| Element | First ionization energy (eV) |
|---|---|
| erbium | 6.11 |
| phosphorus | 10.49 |